monoclinic CaNb$_{10}$O$_{18}$ [Pc] by r2SCAN meta-GGA -> volume 12 Å³ per atom
tetragonal As$_{4}$BeGe$_{2}$Zn [I-42m] by GGA-PBEsol -> volume 21 Å³ per atom
CaHgF4 [P4/nmm], 2 + 2 superlattice by GGA-PBEsol -> volume 14 Å³ per atom
tetragonal AgAlS$_{2}$ (silver aluminum sulfide) [P-4m2] by BEEF-vdW -> volume 22 Å³ per atom [experimental value: AgAlS2 (P3m1): volume = 18.14 Å³/atom (diffraction)]
orthorhombic KO$_{5}$PuRb$_{2}$ [Immm] by r2SCAN+U -> volume 19 Å³ per atom
trigonal HgMg$_{5}$Se$_{3}$Te$_{3}$ [P3m1] by SevenNet-l3i5 (machine-learned potential) -> volume 31 Å³ per atom
CsK3ZnSb2 [P63/mmc] by r2SCAN+rVV10 -> volume 40 Å³ per atom
PbGe4C [I-4m2], at 3 GPa by SCAN -> volume 21 Å³ per atom
orthorhombic O$_{5}$Os$_{4}$ [Cmcm] by HSE06 hybrid DFT -> volume 12 Å³ per atom
tetragonal GaHf$_{2}$Nb [P4/mmm] by r2SCAN meta-GGA -> volume 19 Å³ per atom
Hf2PtS2Se4 [Cm], +2% uniaxial strain along [001] by rev-vdW-DF2 -> volume 23 Å³ per atom
rhombohedral Cd$_{2}$HgS$_{2}$Se [R3m] by HSE06 hybrid DFT -> volume 27 Å³ per atom
cubic AlGeNi [F-43m], under uniaxial strain of +2.4% in the [110] direction by HSEsol -> volume 14 Å³ per atom
Pb3Se2Te [P21/m] by GGA-PBEsol -> volume 30 Å³ per atom
orthorhombic FeNb$_{5}$ [Cmmm] by r2SCAN meta-GGA -> volume 17 Å³ per atom
triclinic Cd$_{2}$HgO$_{6}$Pu [P1] by r2SCAN+U -> volume 15 Å³ per atom